GaInSb2 [#21] by r2SCAN → near-Fermi-level density of states (DOS, window half-width ≈ 0.2 eV) 0.365 states/eV per atom, average vF 11.15 10⁵ m/s, Drude ħω_p (rms average over x, y and z) 7.583 eV, orientationally averaged ρλ figure of merit 11.16 10⁻¹⁶ Ω m²
NbN on nitride planes Al·Al·Al·Al·Al·Al·Al·In·Al·Al·Al·Al on GaN at +0% strain, In in channel plane 3 by PBE (remark: planes in order from the GaN) → ns 15.0 10¹²/cm², minimum rumpling of a nitride plane 0.57 angstrom, 2DEG depth 5.91 angstrom, intersubband energy separation ΔE 0.817 eV
InAl2N3 [Immm] by r2SCAN → calculated energy band gap 3.0 eV
PbSbO2Cl [Cmcm] by r2SCAN → cell volume per atom 19 Å^3/atom [experiment: volume = 18.69 Å³/atom (diffraction)]